Calculated properties

Calculations on Pd16S7 in I-43m with a learned potential, quasi-harmonic to first order, at constant pressure, on a structure that the potential relaxed and DFT didn't yield a MLIP-predicted specific heat at constant pressure at 300 K of 536 J/(mol K).
With PBEsol, harmonic, at constant volume, we obtain for ThSbN in P4/nmm a vibrational heat capacity at 298 K from PBEsol harmonic phonon calculations of 66.3 J/(mol K).
With r2SCAN, harmonic, at constant volume, we obtain for Li4MoO5 in P-1 a harmonic heat capacity C_V at 298 K (r2SCAN) of 185 J/(mol K).
With PBEsol, we obtain for AlB2-type YB2 in P6/mmm a mean coefficient of linear thermal expansion at T = 300 K of 5.913 ×10⁻⁶ K⁻¹, a Gruneisen gamma at 300 K of 1.203, a constant-pressure heat capacity at 300 K of 54.72 J/(mol K) and an entropy at 298.15 K of 45.96 J/(mol K). Measurements on it find a linear thermal expansion coefficient of 9.4 10⁻⁶/K (along a, 300 to 900 K).
Calculations on CuPt-ordered InGaAs2 in R3m with PET-OMAD-S (machine-learned potential) yield an entropy at 298.15 K of 146.92 J/(mol K).
Calculations on Ba(OH)2·H2O in Pm with r2SCAN+rVV10, harmonic yield a r2SCAN ratio of the top to the bottom of the first phonon gap (1 if gapless) of 1.04, a zero-point energy E_ZP from r2SCAN phonons of 177.2 meV atom⁻¹, a phonon entropy at 298 K calculated with r2SCAN of 137.6 J/(mol K) and a harmonic heat capacity C_V at 298 K (r2SCAN) of 113.6 J/(mol K).
Calculations on Th5Bi3Sb in P63/mcm with PBEsol, quasi-harmonic to first order, at constant pressure, with the electrons' part, if any yield an isobaric heat capacity C_p at 300 K (PBEsol) of 229.5 J/(mol K).
With r2SCAN+rVV10, harmonic, at constant volume, we obtain for ScOCl in P4/nmm a harmonic heat capacity C_V at 298 K (r2SCAN) of 60.9 J/(mol K).
Calculations on hexagonal La2O2S with PBEsol yield a mean coefficient of linear thermal expansion at T = 300 K of 9.105 ×10⁻⁶ K⁻¹, a Gruneisen gamma at 300 K of 1.547, a constant-pressure heat capacity at 300 K of 111.55 J/(mol K) and an entropy at 298.15 K of 132.05 J/(mol K). As measured, it has a linear thermal expansion coefficient of 6 10⁻⁶/K (hexagonal, single crystal, along c).
Calculations on RuIrSb2 in P21/m (element: Sb) with a learned potential, harmonic, at constant volume, on a structure that the potential relaxed and DFT didn't yield a lattice specific heat C_v at 298 K (harmonic phonons, ML potential) of 94.8 J/(mol K).
Calculations on ordered BaTe0.5Se0.5 in P4/mmm with PET-OMAD-S (machine-learned potential) yield a mean coefficient of linear thermal expansion at T = 300 K of 17.31 ×10⁻⁶ K⁻¹, a Gruneisen gamma at 300 K of 1.685, a constant-pressure heat capacity at 300 K of 50.44 J/(mol K) and an entropy at 298.15 K of 99.04 J/(mol K).
Calculations on In2PN in P-4m2 with PET-OMAD-S (machine-learned potential) yield a minimum optical phonon frequency ω_min at the Γ point (imaginary modes negative) of 89.88 cm-1, a mean coefficient of linear thermal expansion at T = 300 K of 5.188 ×10⁻⁶ K⁻¹, a Gruneisen gamma at 300 K of 0.795, a constant-pressure heat capacity at 300 K of 86.04 J/(mol K) and an entropy at 298.15 K of 111.72 J/(mol K).
Calculations on K2SnSeO6 in Fm-3m (temperature: 300) with PET-OMAD, anharmonic (SCPH), at 300 K, on a structure that the potential relaxed and DFT didn't yield a MLIP-based SCPH volume V at T = 300 K of 12.06 Å³/atom and a vibrational entropy at 300 K from SCPH with a machine-learning potential of 225 J/(mol K).
Calculations on HfAuAl in Pnma with a learned potential, quasi-harmonic to first order, at constant pressure, on a structure that the potential relaxed and DFT didn't yield a MLIP-predicted specific heat at constant pressure at 300 K of 71.1 J/(mol K).
Calculations on LiPtH2 in R-3m with PET-MAD, harmonic (on a structure that the potential relaxed and DFT didn't) yield an edge ratio ν_high/ν_low of the lowest-lying vibrational band gap predicted by an ML potential (1 for a gapless spectrum) of 1.14, a zero-point energy from a machine-learned potential of 140.6 meV atom⁻¹, a S_vib (298 K, MLIP) of 66.4 J/(mol K) and a lattice specific heat C_v at 298 K (harmonic phonons, ML potential) of 52.8 J/(mol K).
Calculations on BaCo2Al9 in P6/mmm (element: Al) with PBEsol, harmonic, at constant volume yield a vibrational heat capacity at 298 K from PBEsol harmonic phonon calculations of 264 J/(mol K).
With r2SCAN, quasi-harmonic to first order, at constant pressure, we obtain for TaRe in Pm-3m a C_p(300 K) from r2SCAN of 48.0 J/(mol K).
With PET-OMAD, quasi-harmonic to first order, at constant pressure (on a structure that the potential relaxed and DFT didn't), we obtain for LiBaSb in P63/mmc a MLIP-predicted specific heat at constant pressure at 300 K of 71.4 J/(mol K).
Calculations on TaMo2 in I4/mmm with PBEsol yield a minimum optical phonon frequency ω_min at the Γ point (imaginary modes negative) of 168.0 cm-1, a mean coefficient of linear thermal expansion at T = 300 K of 4.856 ×10⁻⁶ K⁻¹, a linear thermal expansivity normal to the c-axis at 300 K of 4.829 ×10⁻⁶ K⁻¹, a c-axis coefficient of thermal expansion (CTE) at 300 K of 4.911 ×10⁻⁶ K⁻¹, a Gruneisen gamma at 300 K of 1.552 and a constant-pressure heat capacity at 300 K of 71.10 J/(mol K).
With LDA, we obtain for ZnTe in F-43m a mean coefficient of linear thermal expansion at T = 300 K of 7.640 ×10⁻⁶ K⁻¹, a Gruneisen gamma at 300 K of 0.868, a constant-pressure heat capacity at 300 K of 48.22 J/(mol K) and an entropy at 298.15 K of 80.02 J/(mol K). Experiment gives it a linear thermal expansion coefficient of 8.2 10⁻⁶/K (300 K), a Grüneisen parameter of 0.07 (zincblende, low-temperature limit, from thermal expansion), a heat capacity of 51 J/(mol K) (cubic, 300 K) and a standard entropy of 79.496 J/(mol K).
Calculations on Sr6SnPbO2 in Fm-3m with PBEsol yield a mean coefficient of linear thermal expansion at T = 300 K of 15.66 ×10⁻⁶ K⁻¹, a Gruneisen gamma at 300 K of 1.511, a constant-pressure heat capacity at 300 K of 242.8 J/(mol K) and an entropy at 298.15 K of 399.1 J/(mol K).
Calculations on BeZrSi in P63/mmc with PBEsol yield a minimum optical phonon frequency ω_min at the Γ point (imaginary modes negative) of 187.5 cm-1, a mean coefficient of linear thermal expansion at T = 300 K of 6.848 ×10⁻⁶ K⁻¹, a linear thermal expansivity normal to the c-axis at 300 K of 6.026 ×10⁻⁶ K⁻¹, a c-axis coefficient of thermal expansion (CTE) at 300 K of 8.491 ×10⁻⁶ K⁻¹, a Gruneisen gamma at 300 K of 1.333 and a constant-pressure heat capacity at 300 K of 58.44 J/(mol K).
With PBEsol, we obtain for TaHfC2 in R-3m an entropy at 298.15 K of 79.28 J/(mol K).
Calculations on akimotoite (MgSiO3) in R-3 (pressure: 6 GPa) with PET-OMAD-S (machine-learned potential) yield a minimum optical phonon frequency ω_min at the Γ point (imaginary modes negative) of 293.0 cm-1, a mean coefficient of linear thermal expansion at T = 300 K of 5.695 ×10⁻⁶ K⁻¹, a linear thermal expansivity normal to the c-axis at 300 K of 5.588 ×10⁻⁶ K⁻¹, a c-axis coefficient of thermal expansion (CTE) at 300 K of 5.909 ×10⁻⁶ K⁻¹, a Gruneisen gamma at 300 K of 1.258 and a constant-pressure heat capacity at 300 K of 78.70 J/(mol K). In the lab, MgSiO3 (Pbca) at ambient pressure shows a Grüneisen parameter of 1.05 (single crystal, 295 K). In the lab, MgSiO3 (R-3) at ambient pressure shows a linear thermal expansion coefficient of 8.13 10⁻⁶/K (298 to 876 K, X-ray cell volumes). In the lab, MgSiO3 (ilmenite, R-3) at ambient pressure shows a linear thermal expansion coefficient of 10 10⁻⁶/K (along c, 298 to 876 K) and a heat capacity of 78 J/(mol K) (300 K).